[r²SCAN] RbF3 in P212121: formation energy = -1.56 eV/atom
[r²SCAN] MgAgAu2 in I4/mmm: formation energy = -0.36 eV/atom
[r²SCAN+rVV10] VTiSrTl5S8 in P2_1, no. 4: formation energy = -1.02 eV/atom
[r²SCAN] NiIrZn2 in P4/mmm: formation energy = -0.26 eV/atom
[r²SCAN] intermetallic Mn3Pd7Cu2 in Fmmm, no. 69: formation energy = -0.34 eV/atom
[r²SCAN] cerium monosulfide (CeS) in Fm-3m, no. 225: formation energy = -2.35 eV/atom; vs measured: formation enthalpy = -459.4 kJ/mol (298 K)
[MS-B86bl] potassium lithium manganese hydride K2LiMnH6 in P-3m1, no. 164: formation energy = -0.22 eV/atom
[MACE-MPA-0 (machine-learned potential)] hafnium zirconium tin selenide HfZrSnSe6 in R-3, no. 148, ordering with R-3 symmetry, 100% of pairs unlike (remark: doubtful: it includes the strain energy of another functional's geometry): formation energy = -0.95 eV/atom
[PET-MAD (a learned potential that was trained on r²SCAN), at its own relaxed structure and not DFT's] disodium oxide (Na2O) in Fm-3m, no. 225: formation energy = -1.36 eV/atom; vs measured: formation enthalpy = -99.45 kcal/mol (291 K)
[r²SCAN] CaRuRhAs2 in I-4m2: formation energy = -0.81 eV/atom
[r²SCAN] intermetallic Mg2Al5 in C2/c, no. 15: formation energy = 0.05 eV/atom
[BLYP] geversite (platinum diantimonide): formation energy = -0.37 eV/atom; vs measured: formation enthalpy = -161 kJ/mol (at 298 K, by direct synthesis calorimetry)
[r²SCAN] Li6CaBr8 in Fm-3m: formation energy = -1.83 eV/atom
[GGA-PBE] KYbW (KYbW2O8) in C2/c, no. 15: formation energy = -2.41 eV/atom
[optB88-vdW] intermetallic Hf5MoRu4 in P4/mmm, no. 123: formation energy = -0.66 eV/atom
[HSE] SnHgCuAuS4 in I-4, no. 82: formation energy = -0.28 eV/atom
[GGA-PBEsol] lead magnesium selenide PbMgSe2 in P4/mmm, no. 123, ordering with P-1 symmetry, 67% of pairs unlike: formation energy = -0.78 eV/atom
[r²SCAN] zinc(II) sulfide (ZnS) in P4_2/mnm, no. 136: formation energy = -0.93 eV/atom; vs measured: ZnS (sphalerite, F-43m): formation enthalpy = -206 kJ/mol (298 K)
[B3LYP] alpha-copper thiocyanate: formation energy = 0.08 eV/atom
[GGA-PBEsol] chromium carbide Cr23C6 in Fm-3m, no. 225: formation energy = -0.14 eV/atom; vs measured: formation enthalpy = -328.4 kJ/mol (cubic, 298 K)
[r²SCAN+rVV10] BiAgP2S6 in P2_1, no. 4: formation energy = -0.34 eV/atom
[r²SCAN] intermetallic ScCu4Cd in F-43m, no. 216: formation energy = -0.24 eV/atom
[PET-OMAD-S (machine-learned potential)] lithium zirconium ruthenium antimonide LiZrRuSb in F-43m, no. 216: formation energy = -0.61 eV/atom
[r²SCAN+rVV10] SnK2Cl2F2 in Pnma, no. 62: formation energy = -2.35 eV/atom